First-principles data

crystal & symmetry & case & observed & functional & remark & ω$_{max}$(Γ) [cm⁻¹] \\
\hline
rhombohedral ordered Zn$_{0.5}$Hg$_{0.5}$Te & R3m, No. 160 & - & - & LDA+U & without LO-TO splitting & 181 \\
anatase titanium dioxide & I4$_{1}$/amd, No. 141 & at 3 GPa & TiO2 (anatase, I41/amd) at ambient pressure: highest zone-centre phonon 639 cm⁻¹ (powder, Raman) & LDA & without LO-TO splitting & 659 \\